SrTeO3 (space group P21/c), P substituting for O (site 3 of 3), 1 in 24 by GGA-PBEsol => calculated widest gap in the density of states around EF 1.816 eV, calculated E_gap (HOMO-LUMO) 0.428 eV
zinc palladium rhodium oxide ZnPdRh2O6 (space group Cmmm) by r²SCAN => net magnetization 0.18 T, spin polarization ratio at the Fermi level -78 %
yttrium gallium chromium oxide Y3Ga3Cr2O12 (space group Ia-3d) by HSE => calculated bandgap energy 4.82 eV
amorphous GeO2, Co on Ge's site, mean over sites by HSE (remark: this method missed its lab check; a learned potential made the glass; often inside a band) => vertical defect level above Ev, charge state 0 to +1 -0.21 eV, 0 → +1 charge transition level below the conduction band bottom, atoms fixed in the relaxed structure of charge state 0 5.43 eV, vertical defect level above Ev, charge state -1 to -2 5.97 eV, -1 → -2 charge transition level below the conduction band bottom, atoms fixed in the relaxed structure of charge state -1 -0.74 eV
intermetallic CaAg5Ga7 (space group Imm2) by r²SCAN => reflectivity for light of wavelength 450 nm 69 %, reflectivity for light of wavelength 550 nm 72 %, reflectivity for light of wavelength 633 nm 73 %, reflectivity for light of wavelength 650 nm 73 %
full-Heusler GaNbRu2 by r²SCAN => elastic shear modulus 124 GPa, Young's modulus 320 GPa
intermetallic Ti2IrPt (space group Cmmm) by r²SCAN => Vzz at the Ti nucleus 1.30 ×10²¹ V/m², (Vxx − Vyy)/Vzz at the Ti site 0.88, absolute value of eQV_zz/h at the titanium nucleus 7.76 MHz, highest Ti NQR frequency 1.53 MHz
indium bismuth telluride In5Bi2Te (space group Cm) by r2SCAN+rVV10 => ρλ along the worst axis 18.5 ×10⁻¹⁶ Ω m²
chalcopyrite zinc germanium arsenide (space group I-42d) by r²SCAN => volume per atom 22.5 Å³/atom [measured: volume = 22.40 Å³/atom (diffraction)]
ZnNi4O8 (space group R-3m) by r2SCAN+U shifted to the HSE06 gap => calculated absorption edge offset above Eg 0.68 eV, absorption threshold for vertical transitions at α = 10 μm⁻¹ 3.02 eV, α at 589 nm (direct transitions only) 0.71 per μm, ideal solar cell efficiency for a 0.5 μm thick absorber with direct absorption only 12.8 %
intermetallic Ba2Sr9Ca (space group P4/mmm) by r²SCAN => ħω_p 2.10 eV, square root of the mean-square Fermi velocity 3.48 ×10⁵ m/s, interconnect figure of merit ρλ 42.8 ×10⁻¹⁶ Ω m², min. plasma freq. 1.76 eV, ħω_p (max) 2.26 eV, ρλ product along the best axis 37.2 ×10⁻¹⁶ Ω m²
Zn2Al (space group Cmmm) by GGA-PBEsol => lowest Γ-point phonon frequency excluding acoustic modes (imaginary reported as negative) 92.09 cm^-1
barium palladium gold silicide Ba2PdAu6Si (space group R-3m) by r²SCAN => C11 110 GPa, C12 61.8 GPa, C13 67.2 GPa, C33 99.0 GPa, C44 25.7 GPa, C14 -13.8 GPa
intermetallic SrZn2AlSn (space group I4mm) by r²SCAN => C11 97.5 GPa, C12 29.8 GPa, C13 32.9 GPa, C33 109 GPa, C44 24.8 GPa, C66 30.2 GPa
cadmium zinc selenide Cd4ZnSe5 (space group R3m), holes by r2SCAN + spin-orbit coupling (remark: The undoped crystal's own electrons and holes change the coefficient by 10 μV/K or more up to 10¹⁸ per cm³ at 900 K, and the second set's often at heavier doping and lower temperature too. Those values hang on the gap, and on giving electrons and holes the same relaxation time. r2SCAN usually makes a gap too narrow. HSE06 gives these bands a gap of 1.45 eV) => thermopower at 900 K for a doping level of 1e+18 cm⁻³ 635 μV K⁻¹, thermopower at 900 K for a doping level of 1e+19 cm⁻³ 466 μV K⁻¹, thermopower at 900 K for a doping level of 1e+20 cm⁻³ 278 μV K⁻¹, thermopower at 900 K for a doping level of 1e+21 cm⁻³ 130 μV K⁻¹
Tl4Cu5Sc9S18 (space group P31m) by r2SCAN+rVV10 => magnetization M 0.00 μB/atom
intermetallic V2RuRh3 (space group P2/m) by r²SCAN => average atomic basin volume of vanadium from Bader analysis 9.6 Å³, average atomic basin volume of ruthenium from Bader analysis 14.2 Å³, average atomic basin volume of rhodium from Bader analysis 15.8 Å³
spinel MgY2S4 by r²SCAN => electron polaron coupling constant α 1.45, electron polaron binding energy 62 meV, electron-polaron mass m_pol 0.60 m_0, Fröhlich polaron coupling constant for holes 2.27, hole polaron binding energy 99 meV, polaron mass for holes 2.1 m_0
intermetallic FeIr2Al4 (space group R-3m) by r²SCAN => average atomic basin volume of iron from Bader analysis 12.6 Å³, average atomic basin volume of iridium from Bader analysis 33.2 Å³, average atomic basin volume of aluminum from Bader analysis 5.8 Å³
intermetallic MgVRhIr (space group P4mm) by r²SCAN => Vzz at the Mg nucleus -0.21 ×10²¹ V/m², (Vxx − Vyy)/Vzz at the Mg site 0.00, absolute value of eQV_zz/h at the magnesium nucleus 1.02 MHz, highest Mg NQR frequency 0.306 MHz, Vzz at the V nucleus 0.68 ×10²¹ V/m², (Vxx − Vyy)/Vzz at the V site 0.00
intermetallic Au2Zn3 (space group P-3m1) by r²SCAN => 5d orbital population per Au atom (occupied states) 9.8, occupied Au 5d band centre relative to EF -5.11 eV, 3d orbital population per Zn atom (occupied states) 10, occupied Zn 3d band centre relative to EF -7.46 eV
silver tin antimonide Ag4SnSb (space group P4/mmm), ε_biax = +1.5% in the (110) plane by GGA-PBEsol => DOS near EF (about ±0.2 eV) 0.338 states/eV per atom, mean biaxial stress (tension positive) 1.905 GPa
Ni9SiSb2 (space group P4/mmm) by r²SCAN => 3d orbital population per Ni atom (occupied states) 8.9, occupied Ni 3d band centre relative to EF -2.17 eV, 3p orbital population per Si atom (occupied states) 3.0, occupied Si 3p band centre relative to EF -5.14 eV, 5s orbital population per Sb atom (occupied states) 1.6, occupied Sb 5s band centre relative to EF -11.17 eV
SrFe12O19 (space group P63/mmc) by r2SCAN+U => C11 305 GPa, C12 158 GPa, C13 114 GPa, C33 271 GPa, C44 69.7 GPa